When Ni3(PO4)2·8H2O (C2/m) (at 300 K) is calculated with r2SCAN+U+rVV10, the lattice thermal conductivity (a) is 4.9 W/(m K), the lattice thermal conductivity (b) is 2.2 W/(m K) and the lattice thermal conductivity (c) is 7.3 W/(m K).
We ran r2SCAN+U on K3Ca2UO6 (C2/m) (at 300 K) and found that its lattice thermal conductivity (a) is 4.9 W/(m K), its lattice thermal conductivity (b) is 4.4 W/(m K) and its lattice thermal conductivity (c) is 3.9 W/(m K).
When AgZn2AlTe4 (I-42m) (at 300 K) is calculated with r2SCAN+rVV10, the lattice thermal conductivity (a) is 4.7 W/(m K), the lattice thermal conductivity (b) is 4.7 W/(m K) and the lattice thermal conductivity (c) is 4.0 W/(m K).
We ran r2SCAN on alpha-HoSF (at T = 600 K) and found that its lattice thermal conductivity is 2.5 W/(m K), its isotopically pure lattice thermal conductivity is 2.5 W/(m K), its lattice thermal conductivity in 100 nm grains is 2.1 W/(m K), its lattice thermal diffusivity is 0.98 mm²/s, its isochoric heat capacity is 2.55 MJ/(m³ K) and its heat capacity weighted anharmonic linewidth percent of frequency is 5.6.
We ran r2SCAN+U on MgFeScO4 (Imma) (at T = 300 K) and found that its lattice thermal conductivity (a) is 23 W/(m K), its lattice thermal conductivity (b) is 27 W/(m K) and its lattice thermal conductivity (c) is 23 W/(m K).
When Sc2Se2S (Immm) (at T = 300 K) is calculated with r2SCAN, the lattice thermal conductivity is 9.0 W/(m K), the isotopically pure lattice thermal conductivity is 9.1 W/(m K), the lattice thermal conductivity in 100 nm grains is 5.6 W/(m K), the lattice thermal diffusivity is 5.4 mm²/s, the isochoric heat capacity is 1.66 MJ/(m³ K) and the heat capacity weighted anharmonic linewidth percent of frequency is 1.5.
We ran r2SCAN+U on Fe3Ge2O8 (P2_1/c) (at T = 300 K) and found that its lattice thermal conductivity is 6.8 W/(m K), its isotopically pure lattice thermal conductivity is 6.9 W/(m K), its lattice thermal conductivity in 100 nm grains is 4.1 W/(m K), its lattice thermal diffusivity is 2.5 mm²/s, its isochoric heat capacity is 2.76 MJ/(m³ K) and its heat capacity weighted anharmonic linewidth percent of frequency is 1.6.
We ran r2SCAN+rVV10 on Cs2GeS4 (C2/m) (at T = 300 K) and found that its lattice thermal conductivity (a) is 0.74 W/(m K), its lattice thermal conductivity (b) is 0.78 W/(m K) and its lattice thermal conductivity (c) is 0.63 W/(m K).
When Ca2PtGaO6 (P2_1/c) (at T = 600 K) is calculated with r2SCAN (remark: metallic, and in good metals electrons carry most of the heat; the lattice part leaves out scattering by electrons, so may be too high), the lattice thermal conductivity is 3.2 W/(m K), the isotopically pure lattice thermal conductivity is 3.2 W/(m K), the lattice thermal conductivity in 100 nm grains is 2.7 W/(m K), the lattice thermal diffusivity is 0.93 mm²/s, the isochoric heat capacity is 3.46 MJ/(m³ K) and the heat capacity weighted anharmonic linewidth percent of frequency is 4.6.
When ZrGeSe3S (Cmc2_1) (at T = 600 K) is calculated with r2SCAN+rVV10, the lattice thermal conductivity is 3.5 W/(m K), the isotopically pure lattice thermal conductivity is 3.5 W/(m K), the lattice thermal conductivity in 100 nm grains is 2.5 W/(m K), the lattice thermal diffusivity is 2.1 mm²/s, the isochoric heat capacity is 1.69 MJ/(m³ K) and the heat capacity weighted anharmonic linewidth percent of frequency is 2.1.
We ran r2SCAN+rVV10 on γ-In2Se3 (P61) (at 300 K) and found that its lattice thermal conductivity (a) is 1.3 W/(m K), its lattice thermal conductivity (b) is 1.3 W/(m K) and its lattice thermal conductivity (c) is 1.2 W/(m K). In the lab, In2Se3 (α1, hexagonal) shows a thermal conductivity of 1.05 W/(m K) (300 K, lattice part). In the lab, In2Se3 (β, R-3m) shows a thermal conductivity of 60 W/(m K) (in the basal plane, 35 nm thick layer, micro-Raman with FEA).
We ran r2SCAN on icosahedral boron arsenide (B6As) (at T = 300 K) and found that its lattice thermal conductivity (a) is 150 W/(m K), its lattice thermal conductivity (b) is 150 W/(m K) and its lattice thermal conductivity (c) is 120 W/(m K). In experiments on B6As (R-3m), the thermal conductivity is 1.2 W/(cm K) (rhombohedral) and the thermal conductivity is 1.2 W/(cm K) (single crystal, 298 K).
We ran r2SCAN on Ba2SrO3 (P-3m1) (at T = 300 K) and found that its lattice thermal conductivity is 3.0 W/(m K), its isotopically pure lattice thermal conductivity is 3.0 W/(m K), its lattice thermal conductivity in 100 nm grains is 2.4 W/(m K), its lattice thermal diffusivity is 1.5 mm²/s, its isochoric heat capacity is 1.94 MJ/(m³ K) and its heat capacity weighted anharmonic linewidth percent of frequency is 6.1.
When GeS (P3m1) (at T = 300 K) is calculated with r2SCAN+rVV10, the lattice thermal conductivity (a) is 14 W/(m K), the lattice thermal conductivity (b) is 14 W/(m K) and the lattice thermal conductivity (c) is 3.0 W/(m K). In the lab, GeS (Pnma) shows a thermal conductivity of 2 W/(m K) (single crystal, 298 K, approximate).
We ran r2SCAN on Al2SiSe (I-42d) (at 300 K) and found that its lattice thermal conductivity (a) is 18 W/(m K), its lattice thermal conductivity (b) is 18 W/(m K) and its lattice thermal conductivity (c) is 18 W/(m K).
We ran r2SCAN on In2IrO6 (Pnnm) (at T = 600 K) and found that its lattice thermal conductivity is 2.9 W/(m K), its isotopically pure lattice thermal conductivity is 2.9 W/(m K), its lattice thermal conductivity in 100 nm grains is 2.2 W/(m K), its lattice thermal diffusivity is 1.0 mm²/s, its isochoric heat capacity is 2.90 MJ/(m³ K) and its heat capacity weighted anharmonic linewidth percent of frequency is 5.0.
When Ag2NiGeS4 (P1) (at T = 300 K) is calculated with r2SCAN, the lattice thermal conductivity (a) is 0.63 W/(m K), the lattice thermal conductivity (b) is 0.70 W/(m K) and the lattice thermal conductivity (c) is 0.68 W/(m K).
When RuTa2O7F (Cmmm) (at 300 K) is calculated with r2SCAN, the lattice thermal conductivity (a) is 12 W/(m K), the lattice thermal conductivity (b) is 14 W/(m K) and the lattice thermal conductivity (c) is 17 W/(m K).
When delafossite CuFeO2 (at T = 300 K) is calculated with r2SCAN+U, the lattice thermal conductivity is 23 W/(m K), the isotopically pure lattice thermal conductivity is 23 W/(m K), the lattice thermal conductivity in 100 nm grains is 12 W/(m K), the lattice thermal diffusivity is 8.0 mm²/s, the isochoric heat capacity is 2.87 MJ/(m³ K) and the heat capacity weighted anharmonic linewidth percent of frequency is 2.0. Experimentally, CuFeO2 (R-3m) has a thermal conductivity of 8.6 W/(m K) (301 K).
We ran r2SCAN+U+rVV10 on MnSn2(BO3)2 (C2/m) (at T = 600 K) and found that its lattice thermal conductivity is 1.7 W/(m K), its isotopically pure lattice thermal conductivity is 1.7 W/(m K), its lattice thermal conductivity in 100 nm grains is 1.5 W/(m K), its lattice thermal diffusivity is 0.63 mm²/s, its isochoric heat capacity is 2.75 MJ/(m³ K) and its heat capacity weighted anharmonic linewidth percent of frequency is 6.0.
When Ba2Zn2O2TeSe (P3m1) (at 300 K) is calculated with r2SCAN, the lattice thermal conductivity (a) is 3.4 W/(m K), the lattice thermal conductivity (b) is 3.4 W/(m K) and the lattice thermal conductivity (c) is 1.8 W/(m K).
We ran r2SCAN on Cu2Sc2Ge4O13 (P2_1/m) (at T = 600 K) and found that its lattice thermal conductivity is 2.1 W/(m K), its isotopically pure lattice thermal conductivity is 2.1 W/(m K), its lattice thermal conductivity in 100 nm grains is 1.8 W/(m K), its lattice thermal diffusivity is 0.70 mm²/s, its isochoric heat capacity is 3.00 MJ/(m³ K) and its heat capacity weighted anharmonic linewidth percent of frequency is 5.5.
We ran r2SCAN+U on Ca2Mo3O8 (P-1) (at 600 K) and found that its lattice thermal conductivity is 3.8 W/(m K), its isotopically pure lattice thermal conductivity is 3.8 W/(m K), its lattice thermal conductivity in 100 nm grains is 3.1 W/(m K), its lattice thermal diffusivity is 1.3 mm²/s, its isochoric heat capacity is 2.87 MJ/(m³ K) and its heat capacity weighted anharmonic linewidth percent of frequency is 3.5.
We ran r2SCAN on Ga4CO4 (Cmc2_1) (at T = 300 K) and found that its lattice thermal conductivity (a) is 24 W/(m K), its lattice thermal conductivity (b) is 14 W/(m K) and its lattice thermal conductivity (c) is 18 W/(m K).